Computed values

Ba1 Ge1 Si1 (Pnma) by r2SCAN => volume 30.1 Å³ per atom
C6H2B2Cl2O4 (P-1) by LDA => volume 11.8 Å³ per atom [observed: volume = 13.04 Å³/atom (100 K, diffraction)]
ordered Ti0.5Zr0.5Zn (P4/mmm) by r2SCAN => volume 16.7 Å³ per atom
F8 Li2 V1 Yb1 (I-4) by r2SCAN+U => volume 10.6 Å³ per atom